First-principles data

Within DFT (PBEsol), defect chalcopyrite CdGa2S4 (I-4) is found to have a mean linear thermal expansion coefficient at 300 K of 7.892 10⁻⁶/K, a mean Grüneisen parameter at 300 K of 0.579, a heat capacity at constant pressure at 300 K of 157.85 J/(mol K) and an entropy at 298.15 K of 213.43 J/(mol K). In the lab, CdGa2S4 (I-4) shows a heat capacity of 162 J/(mol K) (300 K) and a standard entropy of 226.1 J/(mol K) (298 K, heat capacity integration).
B2 LuMg was studied in DFT (PBEsol), where its mean linear thermal expansion coefficient at 300 K equals 14.35 10⁻⁶/K, its mean Grüneisen parameter at 300 K equals 1.246, its heat capacity at constant pressure at 300 K equals 49.76 J/(mol K) and its entropy at 298.15 K equals 80.52 J/(mol K).
Within PET-OMAD-S (machine-learned potential), TaNbIr6 (Fm-3m) is found to have a mean linear thermal expansion coefficient at 300 K of 6.034 10⁻⁶/K, a mean Grüneisen parameter at 300 K of 2.099, a heat capacity at constant pressure at 300 K of 192.88 J/(mol K) and an entropy at 298.15 K of 273.04 J/(mol K).
Within PET-OMAD-S (machine-learned potential), Ba3SrN2Br2 (Pm) is found to have a mean linear thermal expansion coefficient at 300 K of 18.53 10⁻⁶/K, a mean Grüneisen parameter at 300 K of 1.527, a heat capacity at constant pressure at 300 K of 196.24 J/(mol K) and an entropy at 298.15 K of 335.92 J/(mol K).
Within DFT (PBEsol), rock-salt ZrN (Fm-3m) (at 5 GPa) is found to have a mean linear thermal expansion coefficient at 300 K of 5.567 10⁻⁶/K, a mean Grüneisen parameter at 300 K of 1.737, a heat capacity at constant pressure at 300 K of 39.50 J/(mol K) and an entropy at 298.15 K of 36.70 J/(mol K). In experiments on ZrN (Fm-3m) at ambient pressure, the heat capacity is 9.65 cal/(mol K) (298.15 K, low-temperature calorimetry) and the standard entropy is 9.29 cal/(mol K) (S(298.15 K) - S(0 K)). In experiments on ZrN (fcc, Fm-3m) at ambient pressure, the linear thermal expansion coefficient is 7.24 10⁻⁶/K.
Within DFT (PBEsol), ZrScCo4Si4 (Cmmm) is found to have a mean linear thermal expansion coefficient at 300 K of 7.593 10⁻⁶/K, a mean Grüneisen parameter at 300 K of 1.563, a heat capacity at constant pressure at 300 K of 217.4 J/(mol K) and an entropy at 298.15 K of 221.7 J/(mol K).
Within DFT (PBEsol), osbornite (titanium nitride) (TiN) is found to have a mean linear thermal expansion coefficient at 300 K of 6.481 10⁻⁶/K, a mean Grüneisen parameter at 300 K of 1.788, a heat capacity at constant pressure at 300 K of 37.14 J/(mol K) and an entropy at 298.15 K of 29.22 J/(mol K). Measurements on it find a linear thermal expansion coefficient of 9.5 10⁻⁶/K (298 to 573 K), a heat capacity of 37.07 J/(mol K) (rock-salt, 298 K) and a standard entropy of 7.24 cal/(mol K) (NaCl type, 298 K).
cubic indium phosphide (InP) (F-43m) was studied in DFT (LDA), where its mean linear thermal expansion coefficient at 300 K equals 4.089 10⁻⁶/K, its mean Grüneisen parameter at 300 K equals 0.578, its heat capacity at constant pressure at 300 K equals 45.12 J/(mol K) and its entropy at 298.15 K equals 63.72 J/(mol K). In the lab, it shows a linear thermal expansion coefficient of 4.5 10⁻⁶/K (zincblende, 298 K), a Grüneisen parameter of 0.6 (high-temperature value, thermal expansion), a heat capacity of 47 J/(mol K) (300 K, calorimetry) and a standard entropy of 62.1 J/(mol K) (298.15 K, adiabatic calorimetry).
K4IBr3 (Pm-3m) was studied in DFT (PBEsol), where its mean linear thermal expansion coefficient at 300 K equals 42.50 10⁻⁶/K, its mean Grüneisen parameter at 300 K equals 1.672, its heat capacity at constant pressure at 300 K equals 209.12 J/(mol K) and its entropy at 298.15 K equals 402.48 J/(mol K).
CsCl-type ScZn was studied in PET-OMAD-S (machine-learned potential), where its mean linear thermal expansion coefficient at 300 K equals 13.36 10⁻⁶/K, its mean Grüneisen parameter at 300 K equals 1.366, its heat capacity at constant pressure at 300 K equals 48.30 J/(mol K) and its entropy at 298.15 K equals 70.82 J/(mol K).
Within PET-OMAD-S (machine-learned potential), AgAu (P4/mmm) is found to have a mean linear thermal expansion coefficient at 300 K of 13.26 10⁻⁶/K, a mean Grüneisen parameter at 300 K of 2.215, a heat capacity at constant pressure at 300 K of 50.04 J/(mol K) and an entropy at 298.15 K of 87.72 J/(mol K). As measured, Au0.5Ag0.5 (alloy, Fm-3m) has a linear thermal expansion coefficient of 16.4 10⁻⁶/K (273 to 373 K, weighing in water at several temperatures).
Y4P3S (Pm-3m) was studied in PET-OMAD-S (machine-learned potential), where its mean linear thermal expansion coefficient at 300 K equals 7.828 10⁻⁶/K, its mean Grüneisen parameter at 300 K equals 1.301, its heat capacity at constant pressure at 300 K equals 184.00 J/(mol K) and its entropy at 298.15 K equals 222.64 J/(mol K).